{"formula": "PdAg6Au5", "sg": "C2/m, #12", "xc": "r2SCAN", "avg. Bader vol. (Pd) [Å³]": 16.4, "avg. Bader vol. (Ag) [Å³]": 16.1, "avg. Bader vol. (Au) [Å³]": 18.6}
{"formula": "CuNiAl12", "sg": "R-3, #148", "case": "under uniaxial strain of -0.5% in the [11-20] direction", "xc": "EAM (force field)", "strain energy per atom [meV per atom]": 0.127, "uniaxial stress (tension positive) [GPa]": -0.519}
{"formula": "LaB2C2(100) surface", "sg": "P4/mbm, #127", "case": "top layer a half layer of La, then B", "xc": "r2SCAN", "surface formation energy [J/m²]": 1.9}
{"formula": "SrLaMgTaO6", "sg": "Pc", "xc": "r2SCAN", "V/N [Å^3/atom]": 13}
{"formula": "MgNbRu2", "sg": "Fm-3m", "xc": "r2SCAN", "mean net atomic charge of Mg from Bader analysis [e]": 1.59, "mean net atomic charge of Nb from Bader analysis [e]": 1.16, "mean net atomic charge of Ru from Bader analysis [e]": -1.37}
{"formula": "AgCdInF6", "sg": "P4_2nm, #102", "xc": "r2SCAN+SOC", "spin splitting ΔEVB [meV]": 0.00, "spin-splitting energy ΔE (CB) [meV]": 0.00}
{"formula": "Ba2SrAs4", "sg": "Fdd2, #43", "xc": "r2SCAN+rVV10", "V/N [Å^3/atom]": 31}
{"formula": "mixed-valence perovskite CsAuI3", "xc": "r2SCAN+rVV10 shifted to the HSE06 gap", "long-wavelength limit of the optical refractive index n∞": 3.39, "electronic dielectric constant": 11.5, "birefringence Δn at long wavelengths": 1.479, "birefringence Δn at 589 nm": 1.468, "photon energy hν at the 1 per micron onset of direct absorption [eV]": 0.80}
{"formula": "ScPdCuSi2", "sg": "I-4m2, #119", "xc": "r2SCAN", "ρλ along the worst axis [×10⁻¹⁶ Ω m²]": 16.3}
{"formula": "AgZn2Al", "sg": "R-3m, #166", "xc": "r2SCAN", "K0 [GPa]": 96}
{"formula": "KAgBeCl4", "sg": "P2_1/m, #11", "xc": "r2SCAN+rVV10", "avg. Bader vol. (K) [Å³]": 20.9, "avg. Bader vol. (Ag) [Å³]": 19.4, "avg. Bader vol. (Be) [Å³]": 1.8, "avg. Bader vol. (Cl) [Å³]": 29.6}
{"formula": "SrLa2Co3O9", "sg": "P-1, #2", "xc": "r2SCAN+U shifted to the HSE06 gap", "long-wavelength limit of the optical refractive index n∞": 2.79, "electronic dielectric constant": 7.76, "index of refraction at 589 nm": 3.62, "birefringence Δn at long wavelengths": 0.201, "birefringence Δn at 589 nm": 0.642, "photon energy hν at the 1 per micron onset of direct absorption [eV]": 1.73}
{"formula": "Yb2Os2O7", "sg": "Imma, #74", "xc": "r2SCAN", "magnetic moment [μ_B/atom]": 0.2}
{"formula": "yttrium orthovanadate", "sg": "P4/nbm, #125", "xc": "PBEsol", "remark": "without LO-TO splitting", "highest Γ-point phonon frequency [cm⁻¹]": 798, "experimental value": "YVO4 (I41/amd): highest zone-centre phonon 891.1 cm⁻¹ (Raman)"}
{"formula": "Ba2CdUS6", "sg": "C2/m, #12", "xc": "r2SCAN+rVV10 shifted to the HSE06 gap", "refractive index at 589 nm normal to the bc plane": 2.90, "index of refraction for b-polarized light (589 nm)": 2.92, "real part of the refractive index for E ∥ c at 589 nm": 2.94}
{"formula": "ThCoGeN", "sg": "P4/nmm, #129", "xc": "r2SCAN", "unsigned on-site spin magnetic moment (Co, w/ SOC) [μB]": 1.31}
{"formula": "BeZnS2", "sg": "Pmc2_1, #26", "xc": "PBEsol", "remark": "without LO-TO splitting", "highest Γ-point phonon frequency [cm⁻¹]": 582}
{"formula": "Ru2TaIn", "sg": "P4/mmm, #123", "xc": "r2SCAN", "Ru 4d contribution to N(EF) in states per eV per Ru atom": 0.43, "Ta 5d contribution to N(EF) in states per eV per Ta atom": 0.13, "In 5s contribution to N(EF) in states per eV per In atom": 0.005, "In 5p contribution to N(EF) in states per eV per In atom": 0.035}
{"formula": "gallium nitride", "case": "Ga_i defect", "xc": "DD-RSH-CAM", "remark": "further charges may be stable", "zero-phonon line (ZPL) for hole capture at q = +2 [eV]": 2.53, "lattice reorganization energy λ (h⁺ capture, initial q = +2) [eV]": 0.72, "average phonon energy for hole capture in charge state +2 [meV]": 70, "Huang–Rhys factor (lower bound) for hole capture in the +2 charge state": 10.3, "crossing-point barrier for nonradiative multiphonon hole capture by the center in charge state +2 [eV]": 1.13, "luminescence band maximum for radiative capture of a hole by the defect with charge +2 [eV]": 1.81}
{"formula": "AcScTeO6", "sg": "P312, #149", "case": "under uniaxial strain of +1% in the [0001] direction", "xc": "MACE-MPA-0+D3(BJ) (machine-learned potential)", "remark": "without LO-TO splitting", "highest Γ-point phonon frequency [cm⁻¹]": 678}
{"formula": "Fd-3m YIr2(110) on Fm-3m Pt(110), fit 3", "xc": "r2SCAN+rVV10", "work of separation [J/m²]": 5.40, "shortest distance across the interface [angstrom]": 2.68, "ΔΦ (YIr2 relative to Pt) [eV]": -0.971}
{"formula": "Ag2MnTi2S6", "sg": "P-31m", "xc": "r2SCAN", "S 3p PDOS per atom integrated over occupied states": 4.8, "band center ε_3p − E_VBM of occupied S states [eV]": -3.53}
{"formula": "α-In2Se3 monolayer (octahedral In down) supported on Ru(10-11)", "xc": "r2SCAN+rVV10", "remark": "the sheet didn't stay whole", "unrelaxed work of separation W_sep [J/m²]": 3.28, "interlayer distance [angstrom]": 1.77, "work function Φ of the contact [eV]": 5.12, "vacuum-level shift ΔE_vac upon sheet adsorption [eV]": -0.914}
{"formula": "Pb3ZrTi2O9", "sg": "Pmm2, #25", "case": "N_O defect, crystallographic site 1c, frac. coords. [0.5, 0, 0.65]", "xc": "r2SCAN with HSE06 band edges", "number of unpaired electrons (q = +3)": 0.00, "number of unpaired electrons (q = +2)": 1, "number of unpaired electrons (q = +1)": 0.00, "number of unpaired electrons (q = -1)": 0.00}